We ran r2SCAN+rVV10 on Fr$_{2}$NaAs (space group #194) and found that its m$_{h}$* (ab plane) is 1.9 m₀ and its m*$_{h}$,∥c is 38 m₀.

We ran r²SCAN on NiPt (space group Pmmm) and found that its formation energy from the elements is 0.0 eV atom⁻¹. Experiment gives NiPt (P4/mmm) a formation enthalpy of -19 kJ/mol (298 K, calorimetry).

When Rb$_{3}$Li$_{2}$ZnF$_{9}$ (space group #164) is calculated with r²SCAN, the ε′(633 nm) is 1.6 and the ε″(633 nm) is 0.09.

We ran HSE on KMgZnBr5 (space group C2/c) and found that its theoretical smallest direct gap is 4.77 eV, its theoretical SOC-corrected band gap is 4.64 eV and its theoretical SOC-corrected minimum direct gap is 4.64 eV.